Calculated properties

We ran r2SCAN+rVV10 on K1 La1 Se4 Si1 (space group P21, monoclinic) and found that its Pugh's ductility index (B/G) is 1.74, its longitudinal elastic wave velocity (v_l) is 3.10 km/s, its shear sound velocity is 1.77 km/s, its average sound speed v_avg is 1.97 km/s, its θ_D is 191 K and its lower limit of lattice thermal conductivity is 0.39 W/(m K). We ran r2SCAN on O19 Os4 Sr7 (space group C2/m, monoclinic) and found that its Pugh's ductility index (B/G) is 2.11, its longitudinal elastic wave velocity (v_l) is 5.09 km/s, its shear sound velocity is 2.74 km/s, its average sound speed v_avg is 3.06 km/s, its θ_D is 388 K and its lower limit of lattice thermal conductivity is 1.1 W/(m K). When Ge1 Ni4 Si1 Sr2 (space group P-3m1, trigonal) is calculated with r2SCAN (remark: metallic, and in good metals electrons carry most of the heat), the Pugh's ductility index (B/G) is 2.23, the longitudinal elastic wave velocity (v_l) is 4.85 km/s, the shear sound velocity is 2.57 km/s, the average sound speed v_avg is 2.87 km/s, the θ_D is 322 K and the lower limit of lattice thermal conductivity is 0.79 W/(m K). When Cr1 Pt1 V6 (space group Amm2, orthorhombic) is calculated with r2SCAN (remark: metallic, and in good metals electrons carry most of the heat), the Pugh's ductility index (B/G) is 2.36, the longitudinal elastic wave velocity (v_l) is 5.68 km/s, the shear sound velocity is 2.96 km/s, the average sound speed v_avg is 3.31 km/s, the θ_D is 416 K and the lower limit of lattice thermal conductivity is 1.2 W/(m K). We ran r2SCAN on BaCaAl4O8 (space group Imm2) and found that its Pugh's ductility index (B/G) is 1.73, its longitudinal elastic wave velocity (v_l) is 6.73 km/s, its shear sound velocity is 3.84 km/s, its average sound speed v_avg is 4.27 km/s, its θ_D is 539 K and its lower limit of lattice thermal conductivity is 1.4 W/(m K). We ran r2SCAN on C2 Sc7 Sn3 (space group Cmmm, orthorhombic) (remark: metallic, and in good metals electrons carry most of the heat) and found that its Pugh's ductility index (B/G) is 1.69, its longitudinal elastic wave velocity (v_l) is 5.68 km/s, its shear sound velocity is 3.27 km/s, its average sound speed v_avg is 3.63 km/s, its θ_D is 403 K and its lower limit of lattice thermal conductivity is 0.94 W/(m K). We ran r2SCAN+rVV10 on La4 Sb1 Sn1 Te2 (space group P2/m, monoclinic) (remark: metallic, and in good metals electrons carry most of the heat) and found that its Pugh's ductility index (B/G) is 1.79, its longitudinal elastic wave velocity (v_l) is 3.93 km/s, its shear sound velocity is 2.22 km/s, its average sound speed v_avg is 2.47 km/s, its θ_D is 226 K and its lower limit of lattice thermal conductivity is 0.44 W/(m K). We ran r2SCAN+U on Cr1 Dy1 O3 (space group Pnma, orthorhombic) and found that its Pugh's ductility index (B/G) is 1.97, its longitudinal elastic wave velocity (v_l) is 6.65 km/s, its shear sound velocity is 3.66 km/s, its average sound speed v_avg is 4.08 km/s, its θ_D is 547 K and its lower limit of lattice thermal conductivity is 1.6 W/(m K). We ran r2SCAN on Sr2Mg3Rh2 (space group C2/m) (remark: metallic, and in good metals electrons carry most of the heat) and found that its Pugh's ductility index (B/G) is 2.01, its longitudinal elastic wave velocity (v_l) is 4.16 km/s, its shear sound velocity is 2.28 km/s, its average sound speed v_avg is 2.54 km/s, its θ_D is 262 K and its lower limit of lattice thermal conductivity is 0.58 W/(m K). We ran r2SCAN on Li1 Mg4 O12 V3 (space group I-42d, tetragonal) and found that its Pugh's ductility index (B/G) is 2.09, its longitudinal elastic wave velocity (v_l) is 7.52 km/s, its shear sound velocity is 4.06 km/s, its average sound speed v_avg is 4.53 km/s, its θ_D is 605 K and its lower limit of lattice thermal conductivity is 1.8 W/(m K). When Ca2 La3 Sn3 (space group P63/mcm, hexagonal) is calculated with r2SCAN (remark: metallic, and in good metals electrons carry most of the heat), the Pugh's ductility index (B/G) is 1.45, the longitudinal elastic wave velocity (v_l) is 4.03 km/s, the shear sound velocity is 2.41 km/s, the average sound speed v_avg is 2.67 km/s, the θ_D is 247 K and the lower limit of lattice thermal conductivity is 0.47 W/(m K). When Bi2 Pd1 Zr6 (space group P-62m, hexagonal) is calculated with r2SCAN (remark: metallic, and in good metals electrons carry most of the heat), the Pugh's ductility index (B/G) is 1.94, the longitudinal elastic wave velocity (v_l) is 4.70 km/s, the shear sound velocity is 2.59 km/s, the average sound speed v_avg is 2.89 km/s, the θ_D is 304 K and the lower limit of lattice thermal conductivity is 0.69 W/(m K). We ran r2SCAN on Al2 Pd4 Sc3 (space group P-3m1, trigonal) (remark: metallic, and in good metals electrons carry most of the heat) and found that its Pugh's ductility index (B/G) is 3.16, its longitudinal elastic wave velocity (v_l) is 4.96 km/s, its shear sound velocity is 2.34 km/s, its average sound speed v_avg is 2.63 km/s, its θ_D is 307 K and its lower limit of lattice thermal conductivity is 0.82 W/(m K). When Au1 La3 S7 Sn1 (space group P63, hexagonal) is calculated with r2SCAN, the Pugh's ductility index (B/G) is 2.02, the longitudinal elastic wave velocity (v_l) is 4.33 km/s, the shear sound velocity is 2.36 km/s, the average sound speed v_avg is 2.64 km/s, the θ_D is 272 K and the lower limit of lattice thermal conductivity is 0.61 W/(m K). We ran r2SCAN on Ir1 Ni3 Sn4 Sr2 (space group P-4m2, tetragonal) (remark: metallic, and in good metals electrons carry most of the heat) and found that its Pugh's ductility index (B/G) is 2.50, its longitudinal elastic wave velocity (v_l) is 4.09 km/s, its shear sound velocity is 2.09 km/s, its average sound speed v_avg is 2.34 km/s, its θ_D is 252 K and its lower limit of lattice thermal conductivity is 0.60 W/(m K). We ran r2SCAN on Au4 Mg3 Ti1 (space group Pmmm, orthorhombic) (remark: metallic, and in good metals electrons carry most of the heat) and found that its Pugh's ductility index (B/G) is 2.70, its longitudinal elastic wave velocity (v_l) is 3.76 km/s, its shear sound velocity is 1.87 km/s, its average sound speed v_avg is 2.10 km/s, its θ_D is 241 K and its lower limit of lattice thermal conductivity is 0.62 W/(m K). We ran r2SCAN on Au1 O1 (space group C2/c, monoclinic) and found that its Pugh's ductility index (B/G) is 3.17, its longitudinal elastic wave velocity (v_l) is 3.14 km/s, its shear sound velocity is 1.48 km/s, its average sound speed v_avg is 1.66 km/s, its θ_D is 197 K and its lower limit of lattice thermal conductivity is 0.53 W/(m K). When Br6 K5 Tl1 (space group C2/m, monoclinic) is calculated with r2SCAN+rVV10, the Pugh's ductility index (B/G) is 2.11, the longitudinal elastic wave velocity (v_l) is 2.94 km/s, the shear sound velocity is 1.59 km/s, the average sound speed v_avg is 1.77 km/s, the θ_D is 161 K and the lower limit of lattice thermal conductivity is 0.32 W/(m K). When Ba1 Fe5 O15 Sr4 (space group Cmmm, orthorhombic) is calculated with r2SCAN+U (remark: metallic, and in good metals electrons carry most of the heat), the Pugh's ductility index (B/G) is 1.61, the longitudinal elastic wave velocity (v_l) is 7.16 km/s, the shear sound velocity is 4.17 km/s, the average sound speed v_avg is 4.63 km/s, the θ_D is 609 K and the lower limit of lattice thermal conductivity is 1.7 W/(m K). When CaMg3Ag4 (space group P4/mmm) is calculated with r2SCAN (remark: metallic, and in good metals electrons carry most of the heat), the Pugh's ductility index (B/G) is 2.36, the longitudinal elastic wave velocity (v_l) is 4.02 km/s, the shear sound velocity is 2.09 km/s, the average sound speed v_avg is 2.34 km/s, the θ_D is 257 K and the lower limit of lattice thermal conductivity is 0.62 W/(m K). When WMn4Ir (space group F-43m) is calculated with r2SCAN (remark: metallic, and in good metals electrons carry most of the heat), the Pugh's ductility index (B/G) is 1.65, the longitudinal elastic wave velocity (v_l) is 5.17 km/s, the shear sound velocity is 2.99 km/s, the average sound speed v_avg is 3.32 km/s, the θ_D is 424 K and the lower limit of lattice thermal conductivity is 1.1 W/(m K). We ran r2SCAN on Fe1 Ru1 Y1 (space group Imma, orthorhombic) (remark: metallic, and in good metals electrons carry most of the heat) and found that its Pugh's ductility index (B/G) is 2.90, its longitudinal elastic wave velocity (v_l) is 4.92 km/s, its shear sound velocity is 2.39 km/s, its average sound speed v_avg is 2.68 km/s, its θ_D is 309 K and its lower limit of lattice thermal conductivity is 0.81 W/(m K). We ran r2SCAN on Gd1 Nb1 O4 (space group C2/c, monoclinic) and found that its Pugh's ductility index (B/G) is 2.42, its longitudinal elastic wave velocity (v_l) is 5.70 km/s, its shear sound velocity is 2.94 km/s, its average sound speed v_avg is 3.30 km/s, its θ_D is 421 K and its lower limit of lattice thermal conductivity is 1.2 W/(m K). We ran r2SCAN on La1 Ni1 O1 P1 (space group P4/nmm, tetragonal) (remark: metallic, and in good metals electrons carry most of the heat) and found that its Pugh's ductility index (B/G) is 2.07, its longitudinal elastic wave velocity (v_l) is 5.26 km/s, its shear sound velocity is 2.85 km/s, its average sound speed v_avg is 3.18 km/s, its θ_D is 371 K and its lower limit of lattice thermal conductivity is 0.94 W/(m K). When it is measured, the Debye temperature is 300 K (polycrystal, calorimetric, T^3 term of heat capacity below 10 K).